Calculated properties

Na2TlPuBr6 (space group R3); r2SCAN+rVV10; net magnetic moment μ 0.50 Bohr magnetons per atom
SrCaSn2Te4 (space group P2/m); optB86b-vdW; volume 33.7 Å³ per atom
BaSrPd2Ga2 (space group P-3m1); GGA-PBEsol; density of electronic states g(E) within roughly 0.4 eV on either side of the Fermi level 0.695 states/eV per atom
tetragonal Ag₂Au intermetallic (space group I4/mmm); GGA-PBEsol; lowest ω_opt(Γ) (< 0 if imaginary) 84.05 cm^-1
tetragonal FeNiRh₆ intermetallic (space group P4/mmm); r2SCAN with spin–orbit coupling; Ni orbital magnetic moment (spin quantization axis along c) 0.061 μ_B; m_orb(Ni) for M ∥ a 0.067 μ_B
rhombohedral copper manganese titanium selenide (Cu₂MnTi₃Se₈) (space group R3̄m); r²SCAN; elastic shear modulus 29.0 GPa; tensile modulus 77.1 GPa; lateral contraction ratio ν 0.33; volumetric mass density 5.44 g/cm³; modulus of hydrostatic compression 75.6 GPa; universal anisotropy 0.35
orthorhombic Ti₄Zn₃Ga intermetallic (space group Pmmm); r²SCAN; elastic constant C11 164 GPa; elastic constant C12 95.0 GPa; elastic constant C13 95.6 GPa; elastic constant C22 173 GPa; elastic constant C23 81.1 GPa; elastic constant C33 173 GPa
orthorhombic potassium barium gallium germanide (K₂Ba₂GaGe₂) (space group Cmcm); r²SCAN; volumetric mass density 3.15 g/cm³; decomposition energy (negative if stable) 45 meV/atom; E_coh 2.78 eV/atom; Fermi-level density of states 0.52 per eV per atom
tetragonal GaCuGeS₄ (space group I4̄), calculated at 300 K; r²SCAN; κ_lat 11 W m-1 K-1; lattice thermal conductivity κl in the absence of isotopic disorder 11 W m-1 K-1; κph with boundary scattering for 100 nm grains 4.5 W m-1 K-1; thermal diffusivity α (lattice only) 5.9 mm²/s; isochoric heat capacity Cv 1.83 MJ/(m³ K); heat-capacity-weighted anharmonic linewidth-to-frequency ratio in percent 1.2
monoclinic Sr₄O₄Se₃ (space group Pm), point defect N_O, 2c position, (x, y, z) = (0.18, 0.14, 0.36), growth chemical potentials minimizing the defect's E_form; r2SCAN with HSE06 band edges (remark: further charges may be stable); defect formation energy at mid-gap 2.34 eV
A15 AuV₃, uniaxial [110] strain of +1%; CHGNet 0.3.0 (machine-learned potential); E_strained − E_unstrained 0.179 meV/atom; tension-positive uniaxial stress 0.467 GPa
orthorhombic ordered Hf₁.₅Zr₀.₅Ge (space group Fmm2); r²SCAN; computed energy gap including spin-orbit interaction 0.00 eV
tetragonal LaPtAl₅ intermetallic (space group P4/mmm); r²SCAN; ħω_p (intraband, unscreened) 5.13 eV; minimum unscreened plasma energy over polarizations 3.55 eV; lowest plasmon frequency 15.01 eV; solar absorptivity of the opaque material 42 %; light transmittance τv of a 10 nm layer 24 %; hyperbolic window width 0.00 eV
orthorhombic AlBeNa₃Si₂O₈ (space group P2₁2₁2), free holes; HSE06 with spin–orbit coupling; thermopower at room temperature for a doping level of 1e+18 cm⁻³ 803 μV K⁻¹; thermopower at room temperature for a doping level of 1e+19 cm⁻³ 605 μV K⁻¹; thermopower at room temperature for a doping level of 1e+20 cm⁻³ 406 μV K⁻¹; thermopower at room temperature for a doping level of 1e+21 cm⁻³ 203 μV K⁻¹
orthorhombic radium protactinium oxide (RaPaO₃) (space group Pnma); HSE; computed smallest direct gap 1.75 eV
monoclinic C₁₄H₄N₂O₈Pb₂ (space group C2/c); r2SCAN+rVV10; elastic constant C44 6.1 GPa; elastic constant C55 6.8 GPa; elastic constant C66 16.7 GPa; elastic constant C15 -0.9 GPa; elastic constant C25 0.3 GPa; elastic constant C35 -1.8 GPa
non-crystalline Si₂₁.₄B₁₀.₅Zr₃.₂O₆₄.₉; r2SCAN+rVV10 (remark: a learned potential made the glass; this method failed its lab check; its conductivities tend to be low); Allen–Feldman thermal conductivity κAF at T = 100 K 0.380 W m-1 K-1; Allen–Feldman thermal conductivity κAF at T = 150 K 0.504 W m-1 K-1; Allen–Feldman thermal conductivity κAF at T = 200 K 0.591 W m-1 K-1; Allen–Feldman thermal conductivity κAF at T = 250 K 0.655 W m-1 K-1; Allen–Feldman thermal conductivity κAF at T = 400 K 0.776 W m-1 K-1; Allen–Feldman thermal conductivity κAF at T = 500 K 0.824 W m-1 K-1
orthorhombic VMoRhPt intermetallic (space group Pmmm); r²SCAN; R(450 nm) 64 %; R(550 nm) 65 %; R(633 nm) 66 %; R(650 nm) 66 %
monoclinic C₅H₂Cl₃N (space group P2₁/c); HSE; computed smallest direct gap 4.50 eV; computed energy gap including spin-orbit interaction 4.33 eV
tetragonal Mo₂RhNi intermetallic (space group I4/mmm); GGA-PBEsol; lowest ω_opt(Γ) (< 0 if imaginary) 139.6 cm^-1; basal-plane ρe-ph at room temperature 16.88 micro-ohm cm; phonon-limited electrical resistivity ρc at room temperature 30.71 micro-ohm cm; electron-phonon coupling constant λ 0.709; electron mean free path (EMFP) at room temperature 5.412 nm
monoclinic indium telluride (In₃Te₄) (space group C2/m); r2SCAN+rVV10; In 5s orbital occupancy per atom 1.2; mean energy of the filled indium 5s states measured from the Fermi level -5.53 eV; In 5p orbital occupancy per atom 1.7; Te 5s orbital occupancy per atom 1.7; mean energy of the filled tellurium 5s states measured from the Fermi level -11.21 eV; Te 5p orbital occupancy per atom 4.3
monoclinic copper gold tantalum selenide (CuAuTa₂Se₅) (space group C2/m); r2SCAN+rVV10; formation energy -0.66 eV/atom
B20 CoGe (space group P213); DFT-LDA; formation energy -0.35 eV/atom
hexagonal strontium palladium telluride (SrPdTe) (space group P6₃/mmc); r2SCAN+rVV10; energy above the ground-state hull 67 meV/atom; E_coh 4.26 eV/atom; volumetric mass density 6.82 g/cm³; energy of formation including the spin-orbit interaction -1.282 eV/atom
tetragonal ZrGeSb (space group P4/nmm); r²SCAN; √⟨u²⟩ per Cartesian component for Zr at 298 K 0.062 Å; √⟨u²⟩ per Cartesian component for Ge at 298 K 0.074 Å; √⟨u²⟩ per Cartesian component for Sb at 298 K 0.073 Å
cubic copper vanadium sulfide (CuV₄S₈) (space group F4̄3m); r²SCAN; absorption cross section per unit volume of a small sphere in water from 400 to 700 nm 13 μm²/μm³; absorption cross section per unit volume of a small sphere in water from 700 to 1350 nm 5.2 μm²/μm³
tetragonal Zr₈Zn₂GaPd intermetallic (space group P422); PET-OMat-S (machine-learned potential) (remark: without LO-TO splitting); highest Γ-point phonon frequency 246 cm^-1
rhombohedral silver molybdenum selenide (AgMo₆Se₈) (space group R3̄), (112̄0) surface; r²SCAN; surface formation energy 0.41 J m⁻²
hexagonal ordered Mo₀.₇₅W₀.₂₅N (space group P6̄m2), ε = +1.6% along [112̄0], all other strain components zero; GGA-PBEsol; lowest ω_opt(Γ) (< 0 if imaginary) 115.9 cm^-1
cubic Co₂FeGa intermetallic (space group Fm3̄m); revPBE+D3; formation energy -0.28 eV/atom [measured: formation enthalpy = -103.2 kJ/mol (powder, 298 K, high-temperature direct synthesis calorimetry)]
orthorhombic magnesium iridium phosphide (Mg₂IrP) (space group Amm2); r²SCAN; volume 17.3 Å³ per atom
tetragonal Hf₄TiZn₃ intermetallic (space group P4/mmm); r²SCAN; DOS at the Fermi level (SOC included) 0.64 per eV per atom; spin-orbit-corrected cohesive energy E_coh 4.32 eV/atom